{"formula": "monoclinic Ag₂In₂SO₃", "sg": "Pm, no. 6", "xc": "PBEsol", "mean nearest-neighbour (NN) distance of oxygen for a coordination number of 4 [angstrom]": 2.204, "mean nearest-neighbour (NN) distance of sulfur for a coordination number of 4 [angstrom]": 2.563}
{"formula": "wurtzite AlN", "sg": "P63mc", "case": "Ge on Al's site next to Li on Al's site", "xc": "HSE06", "remark": "another spin is within 0.1 eV", "total magnetization for charge state q = +1 [μB]": 2}
{"formula": "monoclinic CsAuTl", "sg": "P2₁/c, no. 14", "xc": "r2SCAN", "computed fundamental gap including spin–orbit effects [eV]": 0.00}
{"formula": "C15 HfZn₂", "xc": "r2SCAN", "Hf-projected mean phonon frequency [cm-1]": 106, "Zn-projected mean phonon frequency [cm-1]": 157}
{"formula": "orthorhombic SiGeCl₄", "sg": "Pmn2₁, no. 31", "case": "ε_biax = +2% in the (100) plane", "xc": "LDA", "atomic volume [A^3/atom]": 26.5}
{"formula": "rhombohedral InAgSSe", "sg": "R3̄m, no. 166", "case": "fixed YAgSSe cell", "xc": "MACE-MPA-0 (machine-learned potential)", "frequency of the lowest Γ-point optical mode (negative values denote imaginary frequencies) [cm-1]": -46.61}
{"formula": "rock-salt YN", "sg": "Fm-3m", "measured": "volume 14.65 Å³/atom (diffraction)", "xc": "r2SCAN", "atomic volume [A^3/atom]": 14.7}
{"formula": "triclinic Ga₁₄Se₇Bi₂Te₁₂", "sg": "P1, no. 1", "case": "two solute atoms near each other", "xc": "r2SCAN+rVV10", "computed widest gap in the density of states around E_F [eV]": 0.526, "computed energy gap between occupied and unoccupied states [eV]": 0.030}
{"formula": "monoclinic Sc₆GeSe₃S₂", "sg": "C2/m, no. 12", "xc": "r2SCAN", "abs. cross section per particle volume (small sphere in water, 400–700 nm) [μm²/μm³]": 20, "abs. cross section per particle volume (small sphere in water, 700–1350 nm) [μm²/μm³]": 17}
{"formula": "HfZrO4", "sg": "Pc", "case": "La on Zr's site next to Sr on Hf's site, an ordered alloy", "xc": "HSE06", "binding energy E_b for (La_Zr-Sr_Hf)⁰ from La_Zr⁰ + Sr_Hf⁰ (> 0 is attractive) [eV]": 0.38, "binding energy E_b for (La_Zr-Sr_Hf)⁻¹ from La_Zr⁻¹ + Sr_Hf⁰ (> 0 is attractive) [eV]": 0.33, "binding energy E_b for (La_Zr-Sr_Hf)⁻³ from La_Zr⁻¹ + Sr_Hf⁻² (> 0 is attractive) [eV]": -0.17}
{"formula": "a-Si₄₂.₈₆N₅₇.₁₄", "case": "Bi substitutional on Si (Bi_Si), mean across sites", "xc": "HSE06", "remark": "this method missed its lab check in oxides; a learned potential made the glass; only 2 of 6 sites gave a value", "ε_vert(-2→-1) − E_VBM [eV]": 2.28, "vertical charge transition level below the CBM, charge -2 to -1 [eV]": 1.99}
{"formula": "rhombohedral sodium metathioborate", "sg": "R3̄c, no. 167", "case": "hole transport", "xc": "r2SCAN + spin-orbit coupling", "thermoelectric power (TEP) at 900 K with doping of 1e+18 per cubic centimetre [uV/K]": 685, "thermoelectric power (TEP) at 900 K with doping of 1e+19 per cubic centimetre [uV/K]": 487, "thermoelectric power (TEP) at 900 K with doping of 1e+20 per cubic centimetre [uV/K]": 294, "thermoelectric power (TEP) at 900 K with doping of 1e+21 per cubic centimetre [uV/K]": 120}
{"formula": "orthorhombic potassium metatitanate", "sg": "Cmcm, no. 63", "xc": "r2SCAN", "electron polaron coupling constant α": 6.10, "Fröhlich coupling constant α for holes": 6.56, "average LO phonon energy [meV]": 47}
{"formula": "trigonal HfV₂SiC₄", "sg": "P3m1, no. 156", "case": "under an applied pressure of 16 GPa", "xc": "LDA", "near-Fermi-level density of states (DOS, window half-width ≈ 0.2 eV) [states/eV per atom]": 0.624}
{"formula": "BaHgSbH", "sg": "P3m1", "xc": "r2SCAN+rVV10 shifted to the HSE06 gap", "refractive index in the long-wavelength limit": 3.74, "electronic dielectric constant": 14.0, "refractive index n (λ = 589 nm)": 3.63, "Δn(λ → ∞)": 1.013, "Δn at 589 nm": 0.134, "photon energy at which the direct absorption coefficient reaches 1 μm⁻¹ [eV]": 0.55}
{"formula": "Li2TeO3", "sg": "C2/c", "xc": "r2SCAN+rVV10 and r2SCAN", "electron polaron coupling constant α": 3.40, "E_b (electron polaron) [meV]": 256, "electron polaron effective mass [m0]": 5.4, "average LO phonon energy [meV]": 73}